## Na2Ti4O9 [C2/m, No. 12]
r2SCAN, of the electrons alone, at long wavelengths results
refractive index: 2.230
birefringence: 0.192

## Sr3O2(O2) [Imm2, No. 44]
r2SCAN, of the electrons alone, at long wavelengths results
refractive index: 1.822
birefringence: 0.065

## NbO2F [Pmma, No. 51]
r2SCAN, of the electrons alone results
refractive index: 2.104
birefringence: 0.513

## NaB5C [I4/mmm, No. 139]
r2SCAN, of the electrons alone, at long wavelengths results
refractive index: 2.385
birefringence: 0.096

## CaBiO2Cl [P21/m, No. 11]
r2SCAN, of the electrons alone, at long wavelengths results
refractive index: 1.944
birefringence: 0.150

## KNO [C2/m, No. 12]
r2SCAN, of the electrons alone, at long wavelengths results
refractive index: 1.589
birefringence: 0.312

## marcasite-type FeP2 [Pnnm]
PBEsol, of the electrons alone, at long wavelengths results
refractive index: 4.694
birefringence: 0.729

## NaBiTi2O6 [Pc]
r2SCAN, of the electrons alone, at long wavelengths results
refractive index: 2.415
birefringence: 0.142
experiment: NaBiTi2O6 (alloy, R3c): refractive index 2.321 (film, transmission fringes)

## Rb2PbF6 [P31c, No. 159]
r2SCAN, of the electrons alone, at long wavelengths results
refractive index: 1.480
birefringence: 0.018

## LiSiBO4 [I-4]
HSE06, of the electrons alone, at long wavelengths results
refractive index: 1.600
birefringence: 0.009

## K2TaSbO6 [R-3m, No. 166]
r2SCAN, of the electrons alone, at long wavelengths results
refractive index: 2.086
birefringence: 0.014

## layered perovskite RbLaTa2O7
r2SCAN, of the electrons alone, at long wavelengths results
refractive index: 1.962
birefringence: 0.141